| Compound | Symmetry | System | Method | Remark | Result | expt. |
|---|---|---|---|---|---|---|
| AsCa₄OP | I4mm, no. 107 | C_As defect, in the growth that favours it most | r2SCAN with HSE06 band edges | - | charge-state +1 formation energy (E_F at the VB maximum) 2.15 eV; charge-state 0 formation energy (E_F at the VB maximum) 2.52 eV; charge-state -1 formation energy (E_F at the VB maximum) 3.44 eV | - |
| Nb₁₁Ta₇Te₂₄ | Pm, no. 6 | - | r2SCAN | - | lowest Drude plasma frequency in any crystal direction 0.36 eV; maximum plasma frequency (r2SCAN) 2.92 eV; ρλ 45.7 10⁻¹⁶ Ω m²; resistivity–mean free path product along the least favorable axis 722.5 10⁻¹⁶ Ω m²; root-mean-square band velocity at E_F 2.50 10⁵ m/s; plasma frequency along the a axis 0.36 eV | - |
| Co2Zn2Si | P-3m1 | on the lattice of Co2Al2Si | PBEsol+DMFT | - | largest screened d-shell local moment in the paramagnetic phase 0.134 μB; largest unscreened (instantaneous) d-shell local moment 1.328 μB; m*/m_band 1.313 | - |
| O₉P₃Sb | Cc, no. 9 | - | r2SCAN | - | electron Fröhlich coupling constant 5.51; Fröhlich α (holes) 12.9; average LO phonon energy 55 meV | - |
| Br₂Se₂Sr₃ | R3̄m, no. 166 | Rb_Sr defect | r2SCAN+rVV10, against HSE06's band edges | - | acceptor level above the VBM 0.72 eV; ionisation energy of the defect's deepest level with respect to the closer band edge 0.72 eV; peak position of the acceptor luminescence band 2.58 eV; classical capture barrier height in the configuration coordinate diagram 3.09 eV | - |
| CaCrO₄(101)/monoclinic Ga₂O₃(100) | - | - | r2SCAN+rVV10 | - | ideal work of separation (W_sep) 0.71 J/m^2; minimum atom–atom distance between film and substrate 2.06 angstrom; dipole-induced potential shift at the interface -1.18 eV | - |
| BaI₂·2H₂O | C2/c, no. 15 | - | r2SCAN | - | second-order elastic constant C46 0.9 GPa | - |
| HfMnAu4 | C2/m | +4.5% shear strain between [010] and [100] | r2SCAN | - | computed bandgap energy 0.00 eV | - |
| Ir₂La₈Rh₃ | C2/m, no. 12 | - | r2SCAN | - | magnetic moment per atom 0.03 μB/atom | - |
| KCaHoBr6 | P-31c | - | r2SCAN+rVV10 | - | magnitude of the Ca quadrupole coupling constant 0.224 MHz; highest nuclear quadrupole resonance frequency of calcium 0.048 MHz; principal component of the electric field gradient at the bromine site -7.96 ×10²¹ V/m²; quadrupole asymmetry parameter for bromine 0.73; magnitude of the Br quadrupole coupling constant 59.4 MHz; highest nuclear quadrupole resonance frequency of bromine 32.2 MHz | - |
| C6H3I2NO3 | P-1 | - | rVV10 | - | computed bandgap energy 1.41 eV | - |
| KZn4P2As | P4/mmm | - | HSE06 | - | computed bandgap energy 1.03 eV | - |
| CuNd₂O₄ | I4/mmm, no. 139 | at 3 GPa | PET-OMat-S (machine-learned potential) | - | cell volume per atom 13.6 Å³ per atom | CuNd2O4 (I4/mmm) at ambient pressure: volume = 13.57 Å³/atom (293 K, diffraction) |
| Ag₂O₆TeZr | R3̄, no. 148 | at 600 K | r2SCAN | - | frequency ω at which the normalized cumulative κ_L reaches 50% 106 1/cm; frequency ω at which the normalized cumulative κ_L reaches 90% 255 1/cm | - |
| BaGa₄O₇ | Pmn2₁, no. 31 | V_O defect, site 4b at 0.13 0.72 0.86 | r2SCAN with HSE06 band edges | further charges may be stable | ε(2+/0) − E_v 2.65 eV; E_c − ε(2+/0) 1.93 eV | - |
| Cl₆CuFe₂ | Cc, no. 9 | - | r2SCAN+U+rVV10 shifted to the HSE06 gap | - | static refractive index n(0) 2.16; electronic dielectric constant 4.67; RI at 589 nm 1.59; long-wavelength Δn 0.489; refractive-index anisotropy at 589 nm 0.673; direct optical absorption onset E_onset at 1 μm⁻¹ 1.36 eV | - |
| Ag₈Sb | I4/mmm, no. 139 | - | r2SCAN | - | density of states at the Fermi energy including spin-orbit interaction 0.27 per eV per atom | - |
| Hf2Zr2C3 | C2/m | - | r2SCAN | - | maximum phonon energy 79 meV | - |
| AsPt₅Tl | P4/mmm, no. 123 | - | r2SCAN | - | ħω_p 2.92 eV; rms Fermi velocity ⟨v_F²⟩^(1/2) 5.69 ×10⁵ m/s; product of electrical resistivity ρ and carrier mean free path λ 37.8 ×10⁻¹⁶ Ω m²; lowest Drude plasma frequency 2.76 eV; ω_p,max 3.23 eV; ρ × λ (best axis) 30.0 ×10⁻¹⁶ Ω m² | - |
| Hg₂Mo₂O₇ | P2/c, no. 13 | - | r2SCAN | - | E_f -1.63 eV per atom | - |
| hexagonal FeInO₃ | P6₃/mmc, no. 194 | - | r2SCAN+U | - | largest spin magnetic moment in an atom-centered sphere 3.84 μB | - |
| Co5ZnAl4 | P4/mmm | - | r2SCAN | - | (ρλ)_max (worst transport axis) 31.3 ×10⁻¹⁶ Ω m² | - |
| BiCr₂O₈Ti | Cmmm, no. 65 | - | r2SCAN+U | - | volume-normalized absorption cross section of a small nanosphere in water (400–700 nm) 6.2 μm²/μm³; volume-normalized absorption cross section of a small nanosphere in water (700–1350 nm) 3.0 μm²/μm³ | - |
| SrCrO(AsO4) | C2/c | - | r2SCAN+U | - | 3d orbital population per Cr atom (occupied states) 4.1; mean energy of the filled chromium 3d states measured from the valence band edge -2.68 eV; 4s orbital population per As atom (occupied states) 0.5; mean energy of the filled arsenic 4s states measured from the valence band edge -10.59 eV; 4p orbital population per As atom (occupied states) 1.2; mean energy of the filled arsenic 4p states measured from the valence band edge -7.03 eV | - |
| In₂LaZn | Cmcm, no. 63 | - | r2SCAN | - | 5s orbital population per In atom (occupied states) 1.2; E_F-referenced center of mass of the occupied In 5s partial DOS -5.98 eV; 5p orbital population per In atom (occupied states) 2.4; E_F-referenced center of mass of the occupied In 5p partial DOS -2.78 eV | - |
| Ta₃WZr₂ | R3̄m, no. 166 | - | r2SCAN | - | Zr 4d PDOS at E_F (states/eV/Zr atom) 1.46; Ta 5d PDOS at E_F (states/eV/Ta atom) 1.31; W 5d PDOS at E_F (states/eV/W atom) 0.52 | - |
| CaPPt | P2₁3, no. 198 | - | r2SCAN | - | total solar absorptance of an opaque surface 53 %; T_vis of a 10 nm film 32 %; absorptive part ε_2 of the interband dielectric function averaged from 800 to 2500 nm 27 | - |
| BaS₃Ti | C2/m, no. 12 | on the lattice of BaHfS3 | PET-OMAD-S (machine-learned potential) | - | min. optical phonon freq. at Γ (imag. as negative) -150.5 1/cm | - |
| As₂MgRu₂ | I4/mmm, no. 139 | - | r2SCAN | - | reflectance at a wavelength of 450 nm 42 %; reflectance at a wavelength of 550 nm 49 %; reflectance at a wavelength of 633 nm 41 %; reflectance at a wavelength of 650 nm 40 % | - |
| Sr5Cu2O8 | I4/mmm | neutral B interstitial, 45-atom cell | MS1 | doubtful: the moment doesn't fit the electron count, so bands are partly filled on this k-mesh | net μ_spin per cell 0.778 μB; largest atomic spin magnetic moment 0.229 μB | - |
| CdS₁₄Si₂Y₆ | P3, no. 143 | - | r2SCAN | - | electron effective mass 0.92 m_e | - |
| body-centered cubic W(110)/InN(101̄0) | - | - | r2SCAN+rVV10 | - | minimum atom–atom distance between film and substrate 1.94 angstrom; dipole-induced potential shift at the interface 0.310 eV | - |